First-principles data

PET-OMAD-S (machine-learned potential) run on rock-salt LaP in Fm-3m (remark: without LO-TO splitting) finished: highest zone-center phonon frequency = 146 cm-1
PBEsol run on inverse perovskite Ca3PbO (remark: without LO-TO splitting) finished: highest zone-center phonon frequency = 287 cm-1
PBEsol run on CaZn2As2 in P-3m1, at 2 GPa (remark: without LO-TO splitting) finished: highest zone-center phonon frequency = 222 cm-1
PBEsol run on half-Heusler MgPtSb (remark: without LO-TO splitting) finished: highest zone-center phonon frequency = 241 cm-1
PET-MAD-S 1.6 (machine-learned potential) run on NbRu2 in I4/mmm, no. 139 (remark: without LO-TO splitting) finished: highest zone-center phonon frequency = 231 cm-1
r2SCAN run on TiNbC2 in I41/amd, no. 141 (remark: without LO-TO splitting) finished: highest zone-center phonon frequency = 627 cm-1
PBEsol run on B2 TaMo, on the lattice of WMo (remark: without LO-TO splitting) finished: highest zone-center phonon frequency = 249 cm-1
SevenNet-0 (machine-learned potential) run on HfNbN2 in P-6m2, no. 187 (remark: without LO-TO splitting) finished: highest zone-center phonon frequency = 619 cm-1
PBEsol run on AuSb2 in Pa-3, at 4 GPa (remark: without LO-TO splitting) finished: highest zone-center phonon frequency = 176 cm-1
PET-OMAD-S (machine-learned potential) run on hcp Li in P63/mmc, no. 194 (remark: without LO-TO splitting) finished: highest zone-center phonon frequency = 326 cm-1
r2SCAN run on CuCl in Fm-3m, no. 225 (remark: without LO-TO splitting) finished: highest zone-center phonon frequency = 43 cm-1; vs observed: CuCl (F-43m): highest zone-centre phonon 166 cm⁻¹ (4.2 K, inelastic neutron scattering)
r2SCAN run on AgI in F-43m, no. 216 (remark: without LO-TO splitting) finished: highest zone-center phonon frequency = 96 cm-1; vs observed: AgI (P63mc): highest zone-centre phonon 112 cm⁻¹ (nanostructure, Raman scattering)
PET-MAD-S 1.6 (machine-learned potential) run on MoPd3 in I4/mmm, no. 139 (remark: without LO-TO splitting) finished: highest zone-center phonon frequency = 206 cm-1
LDA run on InBN2 in P-4m2, no. 115 (remark: without LO-TO splitting) finished: highest zone-center phonon frequency = 897 cm-1
r2SCAN run on NbWC in Pmn21, no. 31 (remark: without LO-TO splitting) finished: highest zone-center phonon frequency = 687 cm-1
PBEsol run on TaSiC2 in P-4m2, no. 115 (remark: without LO-TO splitting) finished: highest zone-center phonon frequency = 804 cm-1
PBE run on hcp Y (remark: without LO-TO splitting) finished: highest zone-center phonon frequency = 149 cm-1
r2SCAN run on Ba2TaSbO6 in R3, no. 146 (remark: without LO-TO splitting) finished: highest zone-center phonon frequency = 804 cm-1
HSE06 run on Li2SrNb2O7 in Cmcm, no. 63 (remark: without LO-TO splitting) finished: highest zone-center phonon frequency = 906 cm-1
r2SCAN run on CaMgZr2N4 in R-3m (remark: without LO-TO splitting) finished: highest zone-center phonon frequency = 648 cm-1
PBEsol run on In6PAs5 in P3m1, no. 156, -2.4% biaxial strain in the (0001) plane (remark: without LO-TO splitting) finished: highest zone-center phonon frequency = 316 cm-1
PET-OMAD-S (machine-learned potential) run on InGaAlAs3 in Imm2, no. 44 (remark: without LO-TO splitting) finished: highest zone-center phonon frequency = 352 cm-1
PBEsol run on altaite (PbTe) (remark: without LO-TO splitting) finished: highest zone-center phonon frequency = 46 cm-1; vs observed: highest zone-centre phonon 31.46 cm⁻¹ (rocksalt, 296 K, inelastic neutron scattering)
r2SCAN run on Nd6Ti8O25 in P-1, no. 2 (remark: without LO-TO splitting) finished: highest zone-center phonon frequency = 1036 cm-1
r2SCAN run on Rb2U2O7 in P21/c, no. 14 (remark: without LO-TO splitting) finished: highest zone-center phonon frequency = 775 cm-1
r2SCAN run on NaHoTi2O6 in Pm, no. 6 (remark: without LO-TO splitting) finished: highest zone-center phonon frequency = 815 cm-1
CHGNet 0.3.0 (machine-learned potential) run on zinc-blende AlAs in F-43m, +1.5% biaxial strain in the (110) plane (remark: without LO-TO splitting) finished: highest zone-center phonon frequency = 227 cm-1; vs observed: unstrained AlAs (zinc blende, F-43m): highest zone-centre phonon 363 cm⁻¹ (Raman)
r2SCAN run on HfVB2 in P4/mmm, no. 123 (remark: without LO-TO splitting) finished: highest zone-center phonon frequency = 725 cm-1
r2SCAN run on Ga in Cmce, no. 64, at 20 GPa (remark: without LO-TO splitting) finished: highest zone-center phonon frequency = 321 cm-1; vs observed: Ga (Cmce) at ambient pressure: highest zone-centre phonon 246 cm⁻¹ (Raman scattering)
PBE run on SrBi2O6 in P-31m, on the lattice of SrSb2O6 (remark: without LO-TO splitting) finished: highest zone-center phonon frequency = 580 cm-1
SevenNet-0+D3(BJ) (machine-learned potential) run on NaBeSb in P63/mmc, no. 194 (remark: without LO-TO splitting) finished: highest zone-center phonon frequency = 396 cm-1
PET-OMAD-S (machine-learned potential) run on AlBAs2 in R3m, no. 160 (remark: without LO-TO splitting) finished: highest zone-center phonon frequency = 622 cm-1